Computed values

rhombohedral CuInGaO4 (R3m, no. 160) was studied in r2SCAN+U, where its net moment equals 0.14 μB per atom. Within r2SCAN+rVV10, AgCd2AlS4 (I-42m) is found to have a net moment of 0.00 μB per atom. orthorhombic BaLa3Te4 (Cmmm, no. 65) was studied in r2SCAN+rVV10, where its colour CIELAB (L*) equals 40, its colour CIELAB (a*) equals 21, its colour CIELAB (b*) equals -12 and its colour CIELAB (C*) equals 24. Within PET-OMat-S (machine-learned potential), monoclinic Ga3PAs2 (Pm, no. 6) is found to have an elastic Debye temperature of 344.1 K. Within mBEEF, orthorhombic ScGaAl2N4 (Pmm2, no. 25) is found to have a volume of 11.6 Å³ per atom. Within r2SCAN+rVV10, Hf2Pt2Se7Te (P3m1) is found to have a volume of 24.1 Å³ per atom. Within r2SCAN+U, TaMo2O8 (Cm) is found to have a field gradient Vzz (Ta) of 10.6 ×10²¹ V/m², a field gradient's asymmetry (Ta) of 0.90, a quadrupole coupling size (Ta) of 809 MHz and a highest NQR line (Ta) of 158 MHz. Within r2SCAN, tetragonal VW7 (P4/mmm, no. 123) is found to have a permittivity at 633 nm (ε1) of -0.98 and a permittivity at 633 nm (ε2) of 25. Within r2SCAN, CaLaPdGa (F-43m) is found to have a reflectance (450 nm) of 52 %, a reflectance (550 nm) of 52 %, a reflectance (633 nm) of 42 % and a reflectance (650 nm) of 42 %. tetragonal CaCu2O2 (I4_1/amd, no. 141) was studied in r2SCAN, where its field gradient Vzz (Ca) equals -5.76 ×10²¹ V/m², its field gradient's asymmetry (Ca) equals 0.00, its quadrupole coupling size (Ca) equals 5.68 MHz, its highest NQR line (Ca) equals 1.22 MHz, its field gradient Vzz (Cu) equals -9.54 ×10²¹ V/m² and its field gradient's asymmetry (Cu) equals 0.47. orthorhombic Ba2CdBi2 (Cmc2_1, no. 36) was studied in WC, where its lowest optical phonon at the zone centre (negative if imaginary) equals 40.49 cm⁻¹. Within r2SCAN, hexagonal Ti2Ni12P7 (P-6, no. 174) is found to have an interband ε2 (0.5 eV) of 84, an interband ε2 (0.75 eV) of 59, an interband ε2 (1 eV) of 40, an interband ε2 (1.25 eV) of 32, an interband ε2 (1.5 eV) of 24 and an interband ε2 (2 eV) of 17. the InSe(0001) (P6_3/mmc)/Ag3PSe4(010) heterojunction was studied in r2SCAN+rVV10 with HSE06 band edges, where its valence offset (film less substrate) equals 0.0178 eV and its conduction offset (film less substrate) equals -0.188 eV. Within r2SCAN, rhombohedral Hf3Rh4Ag (R-3m, no. 166) is found to have a field gradient Vzz (Ag) of 0.54 ×10²¹ V/m² and a field gradient's asymmetry (Ag) of 0.00. Within r2SCAN, CdGaON (Pca21) (at 600 K) is found to have a median free path (heat carriers) of 49 nm, a median speed (heat carriers) of 2.4 km/s and a median lifetime (heat carriers) of 18 ps. Within r2SCAN+rVV10, a small electron polaron in orthorhombic CsAs2Se3 (Pnma, no. 62) (remark: no self-trapped carrier was found) is found to have a trapping energy of 0.00 eV. Within r2SCAN, monoclinic Ti7P4 (C2/m, no. 12) (remark: metallic, and in good metals electrons carry most of the heat) is found to have a bulk over shear modulus of 1.82, a longitudinal sound speed of 7.71 km/s, a transverse sound speed of 4.34 km/s, a mean sound speed of 4.83 km/s, a Debye temperature of 585 K and a minimum lattice thermal conductivity of 1.5 W/(m K). tetragonal AsGaO3 (P4mm, no. 99) was studied in rev-vdW-DF2, where its hole mass (harmonic mean over directions) equals 1.076 m_e. Within PBEsol, rhombohedral PbGe2Si3N8 (R-3m, no. 166) is found to have a mean electron mass of 0.30 electron masses. BaNi2Ge2 (Cmcm) was studied in r2SCAN, where its permittivity at 633 nm (ε1) equals -2.2 and its permittivity at 633 nm (ε2) equals 12. HfGe2 (Cmcm) (-4.5% biaxial strain in the (010) plane) was studied in r2SCAN, where its volume equals 16.9 Å³ per atom. As measured, unstrained HfGe2 (Cmcm) has a volume of 18.03 Å³/atom (diffraction). orthorhombic Ba2HgBi2 (Cmc2_1, no. 36) was studied in r2SCAN+rVV10, where its interband ε2 (3 eV) equals 13 and its interband ε2 (5 eV) equals 6.0. Within r2SCAN with HSE06 band edges, substitutional Zr on the Sm site in cubic Pb2SmAl3O8 (Pn-3m, no. 224) (at the defect's most favorable μ limit) (remark: further charges may be stable; The perfect crystal gains by a distortion that a defect or a carrier set off in another calculation, so it is probably unstable at 0 K, and these numbers are for the undistorted form) is found to have a formation energy with Fermi level in mid gap of 0.10 eV. Fd-3m MgAl2O4(110) on Fd-3m ZnCr2O4(110), fit 2 was studied in r2SCAN+rVV10 with HSE06 band edges, where its valence offset (film less substrate) equals -1.74 eV and its conduction offset (film less substrate) equals 1.28 eV. Within rVV10, rhombohedral PbZnTe2 (R3m, no. 160) ((0001)-plane biaxial strain: +2%, cell clamped out of plane) is found to have a calculated smallest direct gap of 0.763 eV. The 121Sb Mössbauer spectrum of hexagonal Sc6CrSb2 (P-62m, no. 189) was studied in r2SCAN, where its isomer shift against InSb (Sb) equals 1.79 mm/s and its field gradient's asymmetry (Sb) equals 0.00. monoclinic AgSn2Sb3 (Cc, no. 9) was studied in PBEsol, where its density equals 5.881 g/cm³, its mean distance to the nearest neighbour equals 2.725 Å, its lattice constant a equals 7.874 Å, its lattice constant b equals 13.70 Å, its lattice constant c equals 7.886 Å and its β of the conventional cell equals 109.4 °. Within r2SCAN+rVV10, trigonal HfPt2S4Se2 (P-3m1, no. 164) is found to have a mean electron mass of 0.62 electron masses. orthorhombic Y2BiF11 (Ibam, no. 72) was studied in r2SCAN, where its electrons per atom (filled shells, F 2p) equals 5.6 and its band centre from the valence band top (filled shells, F 2p) equals -1.83 eV. glaserite-type tripotassium sodium diselenate (P-3m1, no. 164) was studied in r2SCAN, where its electronic permittivity equals 2.43, its refractive index equals 1.56, its birefringence equals 0.020, its reflectance below the gap equals 0.048, its electronic polarisability equals 17.0 Å³ per formula unit and its highest polar longitudinal frequency equals 963 cm-1. Within r2SCAN+rVV10, orthorhombic Ba2ZnP2 (Cmc2_1, no. 36) is found to have a mean electron mass of 0.55 electron masses. MgInCl3 (Pnma) was studied in r2SCAN + spin-orbit coupling, where its valence spin splitting equals 0.00 meV, its valence spin splitting coefficient α equals 0.00 eV Å, its conduction spin splitting equals 0.00 meV and its conduction spin splitting coefficient α equals 0.00 eV Å.